{"compound": "Zn5Li8Si3", "space_group": "R3m, rhombohedral", "method": "r²SCAN+rVV10", "net spin moment [Bohr magnetons per atom]": 0.0}
{"compound": "CsRbPdC2", "space_group": "P-3m1", "method": "r²SCAN+rVV10", "net spin moment [Bohr magnetons per atom]": 0.0}
{"compound": "MoTl2NaF6", "space_group": "Fm-3m, cubic", "method": "DFT-PBE", "theoretical Eg [eV]": 1.0}
{"compound": "zincblende BP", "space_group": "F-43m, cubic", "system": "(001) in-plane biaxial strain of +3%", "method": "PBE0", "theoretical Eg [eV]": 2.1, "experiment": "unstrained BP (zinc blende, F-43m): band gap = 2.0 eV"}
{"compound": "TaCuRb2S4", "space_group": "Fddd, orthorhombic", "method": "DFT-r2SCAN", "formation energy per atom [eV per atom]": -1.3}
{"compound": "Au3K3Cs", "space_group": "P6_3/m, hexagonal", "method": "DFT-r2SCAN", "net spin moment [Bohr magnetons per atom]": 0.0}
{"compound": "WPo3O9", "space_group": "P-3, trigonal", "method": "r²SCAN+rVV10", "net spin moment [Bohr magnetons per atom]": 0.0}
{"compound": "AlScN2", "space_group": "P3m1, trigonal", "system": "(0001) in-plane biaxial strain of +0.8%", "method": "DFT-PBEsol", "bulk modulus [GPa]": 154}
{"compound": "Hf3TeSe2S3", "space_group": "Cm", "method": "r²SCAN+rVV10", "volume per atom [Å^3/atom]": 25}
{"compound": "ThCuCsTe3", "space_group": "Pnma, orthorhombic", "system": "nonmagnetic calculation", "method": "r²SCAN+rVV10", "volume per atom [Å^3/atom]": 35}
{"compound": "PtS", "space_group": "P42/mmc", "system": "-1% biaxial strain in the (001) plane", "method": "DFT-PBE", "volume per atom [Å^3/atom]": 19, "experiment": "unstrained PtS (P42/mmc): volume = 18.36 Å³/atom (diffraction)"}
{"compound": "Ti2H3", "space_group": "P42/mcm", "method": "DFT-r2SCAN", "theoretical Eg [eV]": 0.0}
{"compound": "Nowotny–Juza MgLiAs", "method": "DFT-PBEsol", "volume per atom [Å^3/atom]": 20}
{"compound": "RaAc2Te3S3", "space_group": "C2/m", "method": "r²SCAN+rVV10", "net spin moment [Bohr magnetons per atom]": 0.0}
{"compound": "Zr3O", "space_group": "Im-3", "method": "DFT-PBE", "volume per atom [Å^3/atom]": 19, "experiment": "Zr3O (R-3c): volume = 17.83 Å³/atom (diffraction)"}
{"compound": "(010)-oriented AlGa3As4 surface", "space_group": "Cm, monoclinic", "system": "film thickness 9.9 Å", "method": "DFT-r2SCAN", "surface ionization potential (IP) [eV]": 5.5}